Calculations on AlNiRhMn [Pmmm, orthorhombic] with HSE06 (remark: doubtful: it relaxed to a cell whose proportions differ from the given one's by over 8%) yield an atomic volume of 13 Å3/atom.
Calculations on Ag5La [F-43m, cubic] with PBEsol yield a lowest optical-branch frequency at the BZ center (negative for an imaginary mode) of 56.51 1/cm, an electron-phonon mass enhancement parameter λ of 0.267 and a mean free path le of conduction electrons at 300 K of 8.593 nm.
With r2SCAN, we obtain for SnPdRhLa [P-6m2, hexagonal] a number of 4d electrons per palladium atom in filled states of 9.3, a barycentre of the filled part of the Pd 4d band referenced to the Fermi energy of -3.30 eV, a number of 5s electrons per tin atom in filled states of 1.3, a barycentre of the filled part of the Sn 5s band referenced to the Fermi energy of -8.04 eV, a number of 5p electrons per tin atom in filled states of 2.7 and a barycentre of the filled part of the Sn 5p band referenced to the Fermi energy of -3.11 eV.
Calculations on Ga2CoSe4 [I-4, tetragonal] with r2SCAN yield a highest phonon frequency ω_max of 266 1/cm, a highest LO phonon frequency at Γ of 266 1/cm, a mean phonon frequency of 163 1/cm, a first-moment Debye temperature of 313 K, a largest frequency gap in the phonon band structure of 18 1/cm and a zero-point energy (ZPE) of 30.3 meV atom⁻¹.
With r2SCAN, we obtain for SnIn6La [Cmmm, orthorhombic] a plasma energy of 5.84 eV, an rms Fermi velocity ⟨v_F²⟩^(1/2) of 8.34 ×10⁵ m/s, an interconnect figure of merit ρλ of 13.1 ×10⁻¹⁶ Ω m², a lowest Drude plasma frequency of 5.70 eV, a largest intraband plasma frequency of 5.95 eV and a ρλ product along the best axis of 12.2 ×10⁻¹⁶ Ω m².
With rigid-ion Morse (force field), we obtain for ilmenite-type ZnSiO3 [R-3, rhombohedral] (-0.75% uniaxial strain along [1-100]) an E(ε) − E(0) of 0.387 meV atom⁻¹ and a σ (uniaxial, tension positive) of -1.978 GPa.
With r²SCAN+U, we obtain for V5Pb2O12 [P2/c, monoclinic] a lead electric field gradient (Vzz) of -13.4 ×10²¹ V/m² and a Pb-site field-gradient asymmetry parameter of 0.49.
Calculations on In4NAs3 [P3m1, trigonal] with SG4 yield a density of states within about 0.2 eV of the Fermi energy of 0.102 states/eV per atom.
Measurements on WPbO4 (P21/c) find a refractive index of 2.3 (raspite, at 589 nm). Calculations on raspite (WPbO4) [P2_1/c, monoclinic] with r²SCAN shifted to the HSE06 gap yield a nb(589 nm) of 2.24, an index of refraction at 589 nm for light polarized 53° from the c-axis of 2.27 and an index of refraction at 35° to the a-axis for a wavelength of 589 nm of 2.34.
Calculations on YMgO4B [Pnma, orthorhombic] with HSE06 yield a theoretical bandgap of 6.1 eV.
With r2SCAN, we obtain for Ru7W [P-6m2, hexagonal] an abs. cross section per particle volume (small sphere in water, 400–700 nm) of 6.5 μm²/μm³ and an abs. cross section per particle volume (small sphere in water, 700–1350 nm) of 2.7 μm²/μm³.
Calculations on the KNbO3/YScO3 heterojunction, (001) orientation, at the in-plane lattice constant of SrTiO3 with a dielectric-dependent hybrid + spin-orbit coupling yield a valence band offset (KNbO3 relative to YScO3) of 0.071 eV, a theoretical energy gap of KNbO3 of 2.983 eV and a theoretical energy gap of YScO3 of 6.835 eV.
With HSE06, we obtain for FeAlO4 [I41md] a theoretical Eg^dir of 0.51 eV.
Calculations on the (0 0 1) surface of Sn2Sc2La2O [I4/mmm, tetragonal] (La-terminated, with Sn beneath) with r2SCAN yield a surface energy of 0.7 J/m2.
Calculations on Al2GdSi2 [P-3m1, trigonal] with r2SCAN (remark: the magnetic order is undecided) yield a total magnetic moment per atom of 1.4 Bohr magnetons per atom.
Calculations on IrKP [P4/nmm, tetragonal] with r²SCAN+rVV10 yield a mean atoms-in-molecules (AIM) basin volume for K of 33.3 Å³, a mean atoms-in-molecules (AIM) basin volume for Ir of 19.0 Å³ and a mean atoms-in-molecules (AIM) basin volume for P of 24.4 Å³.
Calculations on the (010) surface of WO(PO4) [Pna21] (ending in O2P over O, from the bulk band edges) with r²SCAN+U yield a surface electron affinity χ of 5.8 eV.
Calculations on Ge2SbSe3 [P2_1/m, monoclinic] with vdW-DF-cx (remark: doubtful: it includes the strain energy of another functional's geometry) yield a ΔEf of -0.2 eV per atom.
With r2SCAN, we obtain for Zr6FeZn2 [P-62m] a molecular-field ordering temperature of 286 K and a Weiss temperature of 286 K.
With r²SCAN+rVV10, we obtain for non-crystalline Si0.41C0.27H0.32 (mass density 2.045 g cm⁻³) (remark: a learned potential made the glass; the alloy has partly unmixed) a harmonic heat capacity at 100 K of 0.237 J/g·K, a harmonic heat capacity at 150 K of 0.419 J/g·K, a harmonic heat capacity at 200 K of 0.590 J/g·K, a harmonic heat capacity at 250 K of 0.741 J/g·K, a harmonic heat capacity at 300 K of 0.868 J/g·K and a harmonic heat capacity at 400 K of 1.06 J/g·K.
With r2SCAN, we obtain for B19 IrMo [Pmma, orthorhombic] an optical reflectivity at a wavelength of 589 nm of 55.84 % and a real part of the complex refractive index at 193 nm of 1.152.
Calculations on GaCdON [Pca2_1, orthorhombic] with HSE06 yield a ΔEf of -0.8 eV per atom.
Calculations on CaSn2O5 [P-1] (at 600 K) with r2SCAN yield a 3rd-order/2nd-order force ratio in percent for thermal displacements with classical statistics of 22, a four-phonon percentage of the total scattering rate of heat-carrying phonons of 29 and a percentage contribution of tunneling to thermal conductivity of 37.
Experiment gives CoPt (P4/mmm) an ordered moment of 1.7 μB (for Co, on a powder). Calculations on L10 CoPt [P4/mmm] with rSCAN yield a density of states within about 0.2 eV of the Fermi energy of 0.781 states/eV per atom, an average Fermi velocity of 4.464 10⁵ m/s, an electron spin polarization in an energy window around EF of -66.02 % and a largest single-site spin moment (m_max) of 2.233 μB.